TeO2 (C2/c), electrons as charge carriers | HSE06 with spin–orbit coupling | thermoelectric power (TEP) at 300 K with doping of 1e+18 per cubic centimetre -480 uV/K | thermoelectric power (TEP) at 300 K with doping of 1e+19 per cubic centimetre -284 uV/K | thermoelectric power (TEP) at 300 K with doping of 1e+20 per cubic centimetre -117 uV/K | thermoelectric power (TEP) at 300 K with doping of 1e+21 per cubic centimetre -38 uV/K
Co2HfSi2 (I4/mmm), [100]–[001] shear strain: +2.4% | AM05 | near-Fermi-level density of states (DOS, window half-width ≈ 0.2 eV) 0.511 states/eV per atom | strain-induced change in total energy 2.880 meV/atom | shear stress 2.973 GPa
Co2Sn3Pb (Fmm2), at 2 GPa | r2SCAN | lowest zone-center optical phonon frequency (negative if imaginary) 92.04 cm^-1
MgAg8In2 (C2/m) | r2SCAN | imaginary part of the interband dielectric function at 3 eV 5.9 | imaginary part of the interband dielectric function at 5 eV 2.9
Pt3AgB (P-6m2) | r2SCAN | number of electrons in occupied 5d states per Pt atom 8.9 | E_F-referenced center of mass of the occupied Pt 5d partial DOS -3.50 eV | number of electrons in occupied 4d states per Ag atom 9.9 | E_F-referenced center of mass of the occupied Ag 4d partial DOS -3.87 eV | number of electrons in occupied 2p states per B atom 2.5 | E_F-referenced center of mass of the occupied B 2p partial DOS -5.54 eV
Ga5Al (I4/mcm) | r2SCAN | E_form 0.11 eV per atom
W on In2AsP(110) | r2SCAN | interfacial energy γ 1.66 J/m^2
MgCd3Te4 (Amm2), Cr on Mg's site, in the growth that favours it most | r2SCAN+rVV10 with HSE06 band edges | energy of formation for net charge +2 with the electron chemical potential at the VBM 0.70 eV | energy of formation for net charge +1 with the electron chemical potential at the VBM 0.54 eV | energy of formation for net charge 0 with the electron chemical potential at the VBM 0.91 eV | energy of formation for net charge -1 with the electron chemical potential at the VBM 2.30 eV
YSc2In3Se6 (C2/m) | r2SCAN+rVV10 | formation energy relative to the convex hull 40 meV/atom | cohesive energy (E_coh) 4.48 eV per atom | density 5.31 g/cm3
SrCa2Ga (P4/mmm) | LDA | mean atomic volume 32.4 A^3/atom
ScMn6In6 (Immm) | r2SCAN | principal EFG component V_zz at the Sc site -0.55 ×10²¹ V/m² | scandium electric field gradient (EFG) asymmetry parameter 0.01 | magnitude of the Sc quadrupole coupling constant 2.91 MHz | highest nuclear quadrupole resonance frequency of scandium 0.623 MHz
BaAg2GeSeS3 (Cm), free holes | HSE06 with spin–orbit coupling | thermoelectric power (TEP) at 900 K with doping of 1e+18 per cubic centimetre 560 uV/K | thermoelectric power (TEP) at 900 K with doping of 1e+19 per cubic centimetre 363 uV/K | thermoelectric power (TEP) at 900 K with doping of 1e+20 per cubic centimetre 181 uV/K | thermoelectric power (TEP) at 900 K with doping of 1e+21 per cubic centimetre 84 uV/K
W3Cr2 (P4/mmm) | r2SCAN | shortest W–Cr distance 2.62 Å | shortest W–W distance 2.70 Å
rock-salt InTe | r2SCAN+D3(BJ) | mean atomic volume 29.3 A^3/atom [experiment: volume = 29.22 Å³/atom (diffraction)]
Sr2CaPuO6 (P21/c) | r2SCAN | total magnetic moment per atom 0.20 μ_B/atom
TaRuB (Pbam) | r2SCAN | number of electrons in occupied 5d states per Ta atom 3.8 | E_F-referenced center of mass of the occupied Ta 5d partial DOS -3.84 eV | number of electrons in occupied 4d states per Ru atom 7.2 | E_F-referenced center of mass of the occupied Ru 4d partial DOS -3.66 eV | number of electrons in occupied 2p states per B atom 2.5 | E_F-referenced center of mass of the occupied B 2p partial DOS -5.01 eV
Rb2KPuCl6 (P21/c) | r2SCAN+rVV10 shifted to the HSE06 gap | optical absorption edge at 1 μm⁻¹ (direct transitions only) 6.10 eV | computed optical absorption onset relative to E_g 2.36 eV | optical absorption edge at 10 μm⁻¹ (direct transitions only) 6.35 eV | direct absorption coefficient at 589 nm 0.00 per μm | ideal PCE at 0.5 μm absorber thickness (direct transitions only) 0.0 %
open-framework Si (Si24), +1.6% strain along the [010] axis, no transverse cell relaxation | DD-r2SCANH | computed VBM–CBM gap 1.14 eV [experiment: unstrained Si (orthorhombic o-Si24 (CAS zeolite type), Cmcm): band gap = 1.3 eV (quasidirect, approximate)]
Ca2NiIr3Ga4 (P-4m2) | r2SCAN | unscreened intraband plasma energy 4.04 eV | lowest principal unscreened plasma frequency 3.36 eV | energy of the lowest-lying plasmon 14.14 eV | localized surface plasmon resonance quality factor −ε_1/ε_2 at 633 nm 0.38 | solar absorptance of an opaque sample 36 % | light transmittance τ_v of a 10 nm layer 24 %
BaAgSn2Se6 (C2/c) | r2SCAN+rVV10 | computed fundamental gap including spin–orbit effects 0.00 eV
Ti6Fe5Co (Cmmm) | r2SCAN | mean atomic volume 12.9 A^3/atom
BaAg2AuZn (Imm2) | r2SCAN | number of electrons in occupied 3d states per Zn atom 10 | E_F-referenced center of mass of the occupied Zn 3d partial DOS -7.50 eV
NaNdS2 (R-3m), free holes | r2SCAN with spin–orbit coupling | peak thermoelectric power factor per relaxation time at 300 K 14 ×10¹⁰ W/(m K² s) | peak thermoelectric power factor per relaxation time at 600 K 40 ×10¹⁰ W/(m K² s) | peak thermoelectric power factor per relaxation time at 900 K 64 ×10¹⁰ W/(m K² s)
Na2Ga2GeO6 (C2/m), vacant germanium site | r2SCAN with HSE06 band edges (remark: further charges may be stable) | zero-phonon line for electron capture in charge state +1 3.74 eV | avg. phonon energy (e⁻ capture at q = +1) 77 meV | PL band maximum ħω_max for radiative capture of a CBM electron in charge state +1 2.65 eV